Crystal	Symmetry	Method	Result	expt.
trigonal ordered Cd₀.₅Mg₀.₅S₀.₅Se₀.₅	P3m1, trigonal	PET-OMAD-S (machine-learned potential)	S at 298.15 K 70.96 J/(mol K)	-
rhombohedral CaTiO₃	R3̄, rhombohedral	PET-OMAD-S (machine-learned potential)	wavenumber of the lowest-lying optical phonon at the Brillouin zone centre (negative if imaginary) 178.9 cm⁻¹; isotropically averaged linear thermal expansion coefficient (TEC) at 300 K 7.578 ×10⁻⁶ K⁻¹; heat-capacity-weighted average of the mode Grüneisen parameters at 300 K 1.175; constant-pressure heat capacity (Cp) at 300 K 97.30 J/(mol K); S at 298.15 K 90.15 J/(mol K)	CaTiO3 (Pnma): linear thermal expansion coefficient = 13.04 10⁻⁶/K (298 to 773 K), heat capacity = 97.65 J/(mol K) (298.15 K, evaluated compilation), standard entropy = 93.65 J/(mol K) (298.15 K, evaluated compilation); CaTiO3 (orthorhombic perovskite, Pnma): Grüneisen parameter = 1.7 (293 K)
Al2PAs	P-4m2	DFT (PBEsol)	wavenumber of the lowest-lying optical phonon at the Brillouin zone centre (negative if imaginary) 83.68 cm⁻¹; isotropically averaged linear thermal expansion coefficient (TEC) at 300 K 3.433 ×10⁻⁶ K⁻¹; heat-capacity-weighted average of the mode Grüneisen parameters at 300 K 0.498; constant-pressure heat capacity (Cp) at 300 K 85.68 J/(mol K); S at 298.15 K 97.76 J/(mol K)	-
orthorhombic MnCo₂B	Pnma, orthorhombic	PET-OMat, harmonic, on a structure that the potential relaxed and DFT didn't	edge ratio ν_high/ν_low of the lowest-lying vibrational band gap predicted by an ML potential (1 for a gapless spectrum) 1.43; zero-point vibrational energy (ZPVE) from a machine-learning interatomic potential 53.4 meV per atom; MLIP vibrational entropy S_vib at 298 K 89.6 J/(mol K)	-
hexagonal Zr₅BeBi₃	P6₃/mcm, hexagonal	a learned potential, quasi-harmonic to first order, at constant pressure, on a structure that the potential relaxed and DFT didn't	heat capacity at constant pressure at 300 K by a learned potential 211.5 J/(mol K)	-
cubic Nb	Im3̄m, cubic	PET-OMAD-S (machine-learned potential)	isotropically averaged linear thermal expansion coefficient (TEC) at 300 K 8.298 ×10⁻⁶ K⁻¹; heat-capacity-weighted average of the mode Grüneisen parameters at 300 K 1.614; constant-pressure heat capacity (Cp) at 300 K 24.30 J/(mol K); S at 298.15 K 37.41 J/(mol K)	linear thermal expansion coefficient = 7.1 10⁻⁶/K (295 K), Grüneisen parameter = 1.68 (at normal volume (V/V0 = 1)), heat capacity = 25 J/(mol K) (293 K), standard entropy = 36.4 J/(mol K) (bcc, 298.15 K)
TbTl9	Cmmm	PBEsol, harmonic	top-to-bottom frequency ratio of the lowest-lying gap in the PBEsol phonon spectrum (1 when there is no gap) 1; PBEsol zero-point energy 10.2 meV per atom; vibrational entropy at 298 K (PBEsol) 607 J/(mol K)	-
L12 LuPt₃	-	PET-OMAD-S (machine-learned potential)	wavenumber of the lowest-lying optical phonon at the Brillouin zone centre (negative if imaginary) 114.7 cm⁻¹; isotropically averaged linear thermal expansion coefficient (TEC) at 300 K 9.995 ×10⁻⁶ K⁻¹; heat-capacity-weighted average of the mode Grüneisen parameters at 300 K 2.314; constant-pressure heat capacity (Cp) at 300 K 99.56 J/(mol K); S at 298.15 K 170.84 J/(mol K)	-